Computed values

Q: What does r²SCAN+rVV10 give for SiGe(110) (F-43m) on Pb₂ZrTiO₆(110) (I4mm) [perovskite (100)]?
A: The ideal work of separation (W_sep) is 1.27 J/m2, the closest atomic contact across the interface is 1.65 Å and the interfacial dipole energy is 1.80 eV.

Q: What does r²SCANh give for zircon-type HoVO₄ (remark: 4f levels left out)?
A: The theoretical direct gap Eg^dir is 4.25 eV.
Experimentally, it has a band gap of 3.79 eV (optical absorption).

Q: What does r2SCAN give for VMnAl₂ [P4/mmm] (+1.5% (001) biaxial strain)?
A: The DOS near EF (about ±0.2 eV) is 0.585 states/eV per atom, the avg. Fermi velocity vF is 3.530 10⁵ m/s, the spin polarization near EF is -25.32 % and the largest single-site spin moment (m_max) is 3.212 μ_B.

Q: What does r2SCAN give for Ca₇Sn₁₆TcO₃₂ [Cm] (remark: the magnetic order is undecided)?
A: The net spin moment is 0.09 μB per atom.

Task: estimate the r²SCAN+U result for langasite-type Sr₃Fe₃SbSi₂O₁₄.
Answer: high-frequency edge of the phonon DOS 1017 cm⁻¹, highest zone-center longitudinal optical phonon frequency 1008 cm⁻¹, centroid of the phonon DOS 389 cm⁻¹, Debye temperature from the mean phonon frequency 746 K, largest phonon band gap 78 cm⁻¹ and ZPVE 72.3 meV/atom

Task: estimate the r2SCAN result for LaPO₄ [I4₁/a].
Answer: EFG Vzz (La) -5.66 ×10²¹ V/m², ηQ(La) 0.00, La NQCC (absolute value) 28.2 MHz, max. NQR freq. (La) 6.05 MHz, EFG Vzz (P) 0.76 ×10²¹ V/m² and ηQ(P) 0.00

Task: estimate the r2SCAN result for Y₄Ag₃Al [Pmm2].
Answer: worst-axis ρ0λ 35.8 ×10⁻¹⁶ Ω m² and degree of transport spin polarisation 10 %

Q: What does PBEsol+D4 give for InBr₂ [C2/m]?
A: The mean atomic volume is 33.6 Å³/atom.

Q: What does rVV10 give for NiNb₂S₆ [C2/m]?
A: The bulk modulus B is 47 GPa.

Task: estimate the r2SCAN result for Na₆CrP₄ [P6₃mc].
Answer: energy separation between the two highest valence bands 0.00 eV

Q: What does r²SCAN+rVV10 with HSE06 band edges give for monolayer BiOCl in contact with NbS₂ (remark: this method failed a lab check: a barrier's change between two contacts, against spectra)?
A: The p-type barrier height is 1.97 eV.

Q: What does r2SCAN give for EuAg₂Al₃ [P6/mmm]?
A: The mean ε2 over 800–2500 nm (interband only, no Drude term) is 32.

Task: estimate the r²SCAN+rVV10 result for a (001)-oriented Hg₂CdSe₃ surface [Cc] (top layer Hg₂Cd, then 3 Se).
Answer: workfunction 4.41 eV

Q: What does r²SCAN with spin–orbit coupling give for holes in GaRhF6 [R-3] (remark: The holes are so heavy that they may hop rather than move in bands, which the calculation assumes)?
A: The largest ratio of power factor to scattering time at 300 K is 5.6 ×10¹⁰ W/(m K² s), the largest ratio of power factor to scattering time at 600 K is 3.6 ×10¹⁰ W/(m K² s) and the largest ratio of power factor to scattering time at 900 K is 3.2 ×10¹⁰ W/(m K² s).

Q: What does r²SCAN+rVV10 give for CuS₂ [Pnnm]?
A: The theoretical band-gap energy is 0.00 eV.
Experiment gives CuS2 (Pa-3) a band gap of 0 eV (a metal, no gap).

Task: estimate the r2SCAN result for Y₂ZnGe₃ [Pnma].
Answer: plasma energy ħω_p 1.62 eV, √⟨v_F²⟩ 3.47 ×10⁵ m/s, bulk resistivity × electron mean free path 70.8 ×10⁻¹⁶ Ω m², lowest free-carrier plasma energy 1.49 eV, ħω_p (max) 1.80 eV and best-axis ρλ 59.1 ×10⁻¹⁶ Ω m²

Task: estimate the r²SCAN with HSE06 band edges result for Li on Mg's site in Mg4Nb2O9 [P-3c1] (site 4d at 1/3 2/3 0.02) (remark: further charges may be stable).
Answer: PL band width W(300 K) for electron capture by the 0 state 0.75 eV

Q: What does PET-OMat-S (machine-learned potential) give for HfCo₆Ge₆ [P6/mmm]?
A: The mean atomic volume is 13.2 Å³/atom.

Task: estimate the r2SCAN result for ScNbCo₂Bi₂ [Pmn2₁].
Answer: formation energy relative to the convex hull 57 meV/atom, energy of cohesion 4.35 eV atom⁻¹, density 9.82 g/cm^3 and formation enthalpy with spin-orbit coupling -0.223 eV atom⁻¹

Q: What does r²SCAN+rVV10 give for Tl2Bi2US6 [C2/m]?
A: The U–S nearest-neighbor distance is 2.72 Å, the Bi–S nearest-neighbor distance is 2.81 Å and the Tl–S nearest-neighbor distance is 3.18 Å.

Task: estimate the r²SCAN+rVV10 result for Zr₂Si(001) (I4/mcm) on AgGaTe₂(101) (I-42d).
Answer: closest atomic contact across the interface 2.78 Å and interfacial dipole energy -0.788 eV

Task: estimate the PBEsol+SOC result for Sr₂CuFeO₃Se [P4/nmm].
Answer: net spin moment 0.54 μB per atom

Task: estimate the PET-OMat-S (machine-learned potential) result for Ca₂Zn₃ [P-3m1].
Answer: formation enthalpy -0.17 eV atom⁻¹

Task: estimate the DD-r²SCANH with spin-orbit coupling result for SrZr(BO3)2 [R-3c].
Answer: theoretical band-gap energy 8.37 eV